Calculated properties

1. antifluorite Na2Se (Fm-3m), -1% biaxial strain in the (110) plane: DFT (PBEsol) longitudinal wave speed cL in a polycrystal 4.180 km s⁻¹, transverse wave speed cT in a polycrystalline solid 2.391 km s⁻¹, Debye temperature from elastic constants 268.3 K
2. caesium auride (Pm-3m), +2.4% (110) biaxial strain: DFT (PBEsol) longitudinal wave speed cL in a polycrystal 1.750 km s⁻¹, transverse wave speed cT in a polycrystalline solid 1.008 km s⁻¹, Debye temperature from elastic constants 100.0 K; vs experiment: unstrained CsAu (CsCl type, Pm-3m): Debye temperature = 72 K (4.2 K, from recoil-free fraction relative to metallic Au, at 1 bar, 197Au Mössbauer spectroscopy)
3. B20 PtAl: PET-OMAD-S (machine-learned potential) longitudinal wave speed cL in a polycrystal 4.662 km s⁻¹, transverse wave speed cT in a polycrystalline solid 2.357 km s⁻¹, Debye temperature from elastic constants 323.3 K
4. BaSrMg4Sb4 (C2/m): DFT (PBEsol) longitudinal wave speed cL in a polycrystal 4.141 km s⁻¹, transverse wave speed cT in a polycrystalline solid 2.445 km s⁻¹, Debye temperature from elastic constants 257.6 K
5. zinc-blende gallium(III) antimonide: DFT (PBEsol) longitudinal wave speed cL in a polycrystal 4.072 km s⁻¹, transverse wave speed cT in a polycrystalline solid 2.350 km s⁻¹, Debye temperature from elastic constants 254.2 K; vs experiment: longitudinal speed of sound = 4.3 km/s, transverse speed of sound = 2.52 km/s, Debye temperature = 265 K (bulk value)
6. rock-salt zirconium(IV) carbide (Fm-3m), P = 12 GPa: PET-OMAD-S (machine-learned potential) longitudinal wave speed cL in a polycrystal 8.165 km s⁻¹, transverse wave speed cT in a polycrystalline solid 4.770 km s⁻¹, Debye temperature from elastic constants 686.6 K; vs experiment: ZrC (Fm-3m) at ambient pressure: longitudinal speed of sound = 8.24 km/s (298 K); ZrC (NaCl type, Fm-3m) at ambient pressure: Debye temperature = 690 K (from elastic constants)
7. half-Heusler ScPdSb (F-43m): PET-OMAD-S (machine-learned potential) longitudinal wave speed cL in a polycrystal 4.687 km s⁻¹, transverse wave speed cT in a polycrystalline solid 2.462 km s⁻¹, Debye temperature from elastic constants 298.2 K
8. CdO (Fm-3m): DFT (PBEsol) longitudinal wave speed cL in a polycrystal 5.087 km s⁻¹, transverse wave speed cT in a polycrystalline solid 2.450 km s⁻¹, Debye temperature from elastic constants 348.4 K; vs experiment: Debye temperature = 415 K (cubic)
9. thallium monoiodide (Fm-3m): PET-OMAD-S (machine-learned potential) longitudinal wave speed cL in a polycrystal 1.907 km s⁻¹, transverse wave speed cT in a polycrystalline solid 0.949 km s⁻¹, Debye temperature from elastic constants 92.26 K; vs experiment: TlI (Cmcm): Debye temperature = 103 K (polycrystal, calorimetric, specific heat at 1.7-20 K)
10. scandium monoarsenide (Fm-3m), constrained to the ScS lattice: PET-OMAD-S (machine-learned potential) longitudinal wave speed cL in a polycrystal 6.493 km s⁻¹, transverse wave speed cT in a polycrystalline solid 3.373 km s⁻¹, Debye temperature from elastic constants 436.9 K
11. antiperovskite rubidium auride oxide (Pm-3m): DFT (PBEsol) longitudinal wave speed cL in a polycrystal 2.552 km s⁻¹, transverse wave speed cT in a polycrystalline solid 1.442 km s⁻¹, Debye temperature from elastic constants 149.1 K
12. rock-salt lead monosulfide: DFT (PBEsol) longitudinal wave speed cL in a polycrystal 3.644 km s⁻¹, transverse wave speed cT in a polycrystalline solid 2.043 km s⁻¹, Debye temperature from elastic constants 229.4 K; vs experiment: longitudinal speed of sound = 3.65 km/s (from the elastic moduli and density), transverse speed of sound = 1900 m/s (300 K, ultrasonic pulse-echo), Debye temperature = 227 K (cubic, single crystal)